Simulation summary

r2SCAN run on orthorhombic Na₂CuH₃ (space group Cmce, orthorhombic) finished: volume = 11.9 Å³/atom
PET-OMat-S (machine-learned potential) run on tetragonal AgInGa₅ (space group P4/mmm, tetragonal), (110) biaxial strain, ε = -1.2% (remark: doubtful: it relaxed to a cell whose proportions differ from the given one's by over 8%) finished: volume = 20.9 Å³/atom
MACE-MPA-0 (machine-learned potential) run on cubic TiGe (space group P2₁3, cubic) finished: volume = 16.0 Å³/atom
r2SCAN run on antifluorite dirubidium oxide finished: volume = 25.7 Å³/atom [observed: volume = 25.52 Å³/atom (diffraction)]
optB88-vdW run on rhombohedral KIrS₂ (space group R3̄m, rhombohedral) finished: volume = 20.1 Å³/atom
PBEsol run on tetragonal Pd₅GaP (space group P4/mmm, tetragonal) finished: volume = 14.5 Å³/atom
r²SCAN+rVV10 run on triclinic UI₂Br₄ (space group P1̄, triclinic) finished: volume = 37.1 Å³/atom
PBEsol run on trigonal PbCa₂CuSi₂O₈ (space group P3̄m1, trigonal) finished: volume = 12.0 Å³/atom